Calculated properties

LiO8 (space group Cm), at 3 GPa by r²SCAN -> softest optical mode frequency at q = 0 (negative if unstable) -46.85 cm-1
CaMoO3 (space group P21/c) by r²SCAN+U and HSE06 -> highest LO frequency of the IR-active modes 717 cm-1
Zr2WRu3Si3 (space group Amm2), -1.5% biaxial strain in the (001) plane by SG4 -> average DOS within approximately ±0.2 eV of the Fermi level 0.539 states/eV per atom, energy relative to the unstrained structure 8.309 meV/atom, average in-plane stress (tensile positive) -6.138 GPa
Na4LiCe3O8 (space group R-3m) by r²SCAN+U (remark: One compound that might be among its lowest competing phases, Ce16O27 (from the Materials Project, space group P1, with 86 atoms in its primitive cell), went uncalculated, so the energy above the hull may be too low) -> convex hull distance ΔE_hull 67 meV/atom